| Formula | Symmetry | experimental value | Method | Calculated smallest direct gap [eV] | ρ [g/cm^3] | ΔE vs. competing phases [meV/atom] |
|---|---|---|---|---|---|---|
| GaAl2N3 | No. 58 | GaAl2N3 (alloy, P63mc): band gap 4.87 eV (film, optical transmittance and reflectance) | HSEsol | 4.74 | 4.30 | 31 |